MgPd$_{15}$Cu$_4$ in P4/mmm
functional: DFT-r2SCAN
reflectivity for light of wavelength 450 nm: 63 %
reflectivity for light of wavelength 550 nm: 66 %
reflectivity for light of wavelength 633 nm: 68 %
reflectivity for light of wavelength 650 nm: 69 %

Au$_5$Si in P1
functional: DFT-r2SCAN
remark: metallic, and in good metals electrons carry most of the heat
bulk-to-shear modulus ratio: 4.24
longitudinal sound velocity: 3.01 km/s
speed of sound (transverse waves): 1.27 km/s
mean sound velocity v$_m$: 1.44 km/s
θ$_D$: 162 K
minimum lattice thermal conductivity κ$_{min}$: 0.44 W/m·K

scandium molybdate in Pbcn, molybdenum on the scandium site (Mo$_{\mathrm{Sc}}$)
functional: r2SCAN with HSE06 band edges
remark: further charges may be stable
(+2/+3) charge transition level above the VBM: 1.85 eV
(+2/+3) charge transition level below the CBM: 3.30 eV
(+1/+2) charge transition level above the VBM: 2.47 eV
(+1/+2) charge transition level below the CBM: 2.67 eV
(0/+1) charge transition level above the VBM: 3.17 eV
(0/+1) charge transition level below the CBM: 1.97 eV

C$_3$H$_9$Cl$_3$MnN$_2$O$_2$ in Pca2$_1$
functional: r2SCAN+U+rVV10
electron effective mass along the a axis: 5.8 m_e
effective mass of electrons along the crystallographic c axis: 18 m_e

Sc$_2$CuSe in Cmcm
functional: DFT-r2SCAN
NN Cu–Cu separation: 2.56 Å
closest Sc–Se contact distance: 2.71 Å

Y2Zr2GaSb in I4mm
functional: DFT-r2SCAN
V$_{zz}$ at the Zr nucleus: -1.59 ×10²¹ V/m²
Zr quadrupolar asymmetry parameter η$_Q$: 0.49
abs(C$_Q$) for Zr: 6.76 MHz
position of the highest-frequency peak in the zirconium NQR spectrum: 1.95 MHz
V$_{zz}$ at the Ga nucleus: -0.87 ×10²¹ V/m²
Ga quadrupolar asymmetry parameter η$_Q$: 0.00

Ag$_4$Ta$_2$AsPO$_{12}$ in P1
functional: DFT-r2SCAN
static dielectric constant ε$_0$: 13

(001)-oriented PbBrI surface in Pnma, 10.6 Å thick
functional: DFT-PBEsol
calculated energy gap: 2.1 eV

(001)-oriented TlZnCl$_3$ surface in C2/m, 9.7 Å thick
functional: vdW-DF3-opt1
surface electron affinity (EA): 3.1 eV

CaSnO3 in R-3, Ca on Sn's site
functional: r2SCAN with HSE06 band edges
remark: further charges may be stable
zero-phonon transition energy for electron capture by the q = -1 defect: 2.68 eV
lattice reorganization energy λ (e⁻ capture, initial q = -1): 1.18 eV
mean phonon energy ħω for electron capture at q = -1: 55 meV
lower bound on the HR factor for electron capture at charge -1: 21.3
classical energy barrier to non-radiative electron capture by the defect in charge state -1: 0.47 eV
free-to-bound emission peak (radiative electron capture, initial q = -1): 1.50 eV

Y$_8$CP$_3$S$_3$ in R$\bar{3}$m
functional: DFT-r2SCAN
interband imaginary permittivity ε″ at 0.5 eV: 35
interband imaginary permittivity ε″ at 0.75 eV: 15
interband imaginary permittivity ε″ at 1 eV: 5.3
interband imaginary permittivity ε″ at 1.25 eV: 4.7
interband imaginary permittivity ε″ at 1.5 eV: 4.9
interband imaginary permittivity ε″ at 2 eV: 2.6

CsK2Sb in Fm-3m, Sb vacancy
functional: r2SCAN+rVV10 with HSE06 band edges
zero-phonon transition energy for electron capture by the q = +2 defect: 1.22 eV
lattice reorganization energy λ (e⁻ capture, initial q = +2): 0.32 eV
mean phonon energy ħω for electron capture at q = +2: 11 meV
lower bound on the HR factor for electron capture at charge +2: 28.5
classical energy barrier to non-radiative electron capture by the defect in charge state +2: 0.62 eV
free-to-bound emission peak (radiative electron capture, initial q = +2): 0.90 eV

In0.0625Al0.875Ga0.0625N/Al0.3125Ga0.6875N on AlN(10−10)
functional: HSE06+SOC
conduction band lineup (Al$_{0.3125}$Ga$_{0.6875}$N measured from In$_{0.0625}$Al$_{0.875}$Ga$_{0.0625}$N): -0.428 eV
calculated E$_g$(In$_{0.0625}$Al$_{0.875}$Ga$_{0.0625}$N): 4.95 eV
calculated E$_g$(Al$_{0.3125}$Ga$_{0.6875}$N): 4.09 eV

La on β-Ga2O3(001)
functional: DFT-r2SCAN
interfacial energy: -5.18 J/m²

lithium trifluoromethanesulfonate in P2$_1$/c
functional: r2SCAN+rVV10
cell volume per atom: 13 Å3/atom
expt.: volume = 13.76 Å³/atom (293 K, diffraction)

Nd$_3$Si$_2$O$_8$Cl in Pnma
functional: DFT-r2SCAN
c$_v$ at 298 K: 0.392 J/g·K

Ti$_6$Cr$_7$ in R$\bar{3}$m
functional: DFT-PBEsol
cell volume per atom: 14 Å3/atom

(110)-oriented Sr$_4$Al$_6$WO$_{16}$ surface in I$\bar{4}$
functional: DFT-r2SCAN
remark: may be polar
surface energy γ: 1.3 J/m²

rock-salt dysprosium arsenide
functional: DFT-r2SCAN
unscreened Drude ħω_p: 2.03 eV
lowest plasmon energy: 11.29 eV
solar absorptance of an opaque sample: 63 %
VLT (10 nm film): 41 %
mean imaginary part of the interband dielectric function from 800 to 2500 nm: 7.1

P$\bar{3}$m1 Nd$_2$O$_2$S(01$\bar{1}$1) deposited on I$\bar{4}$2d MgGeP$_2$(110)
functional: r2SCAN+rVV10
work of interfacial separation: 0.813 J/m²
shortest interatomic distance across the interface: 1.74 Å
dipole-induced potential shift at the interface: -1.46 eV

AgInGeSe4 in I-4, +1.5% uniaxial strain along [001], other dimensions held
functional: MACE-MPA-0 (machine-learned potential)
frequency of the lowest Γ-point optical mode (negative values denote imaginary frequencies): 45.40 cm⁻¹

Pb$_6$S$_3$Se$_2$Te in P3m1
functional: DFT-PBEsol
frequency of the lowest Γ-point optical mode (negative values denote imaginary frequencies): 18.82 cm⁻¹

LaTiSbO6 in P312
functional: DFT-r2SCAN
bulk elastic modulus: 145 GPa

NbSn$_3$S$_8$ in P$\bar{3}$m1
functional: PET-OMat-S (machine-learned potential)
remark: doubtful: it includes the strain energy of another functional's geometry
ΔH$_f$: -0.5 eV/atom

SrAuZn$_2$Ga in Imm2
functional: DFT-r2SCAN
abs(C$_Q$) for Ga: 6.83 MHz
position of the highest-frequency peak in the gallium NQR spectrum: 3.48 MHz

zinc orthotellurate in R3
functional: AFQMC on cohesion (against r2SCAN)
AFQMC correction to E$_{coh}$: -0.03 eV/atom

Sc4TeSe in P21/m, (100) surface, ending in Sc over Sc and Se
functional: DFT-r2SCAN
direction-averaged surface stress (tensile positive): -0.2 N/m

chalcopyrite copper aluminum ditelluride, -2.4% equibiaxial strain in (001)
functional: PET-OMat-S (machine-learned potential)
frequency of the lowest Γ-point optical mode (negative values denote imaginary frequencies): 49.77 cm⁻¹

Ga$_2$Ti$_2$O$_7$ in P2$_1$/c
functional: r2SCANh
ε$_{inf}$: 3.75
min ω$_{opt}$(Γ): 42 cm⁻¹
ω$_{max}$(Γ) with LO–TO splitting: 1037 cm⁻¹

Ba$_3$TaAs$_3$O in Pnma
functional: r2SCAN+rVV10
barium 5p occupation number per atom: 6.0
centroid of the occupied Ba 5p PDOS (E$_{VBM}$ = 0): -12.88 eV
tantalum 5d occupation number per atom: 3.5
centroid of the occupied Ta 5d PDOS (E$_{VBM}$ = 0): -2.61 eV
arsenic 4s occupation number per atom: 1.7
centroid of the occupied As 4s PDOS (E$_{VBM}$ = 0): -9.40 eV

Co3O2F4 in P-1
functional: r2SCAN+U
ΔH$_f$: -1.8 eV/atom

Y$_5$Ge$_3$ in P6$_3$/mcm, scandium replacing yttrium (Sc$_{\mathrm{Y}}$) (8-fold site), 1/20 substitution
functional: DFT-r2SCAN
unit-cell parameter a: 8.477 Å
c-axis lattice parameter: 6.401 Å
average nearest-neighbor distance at the 8-coordinate dopant site: 3.045 Å
ΔV$_{atom}$/V$_{atom}$: -1.086 %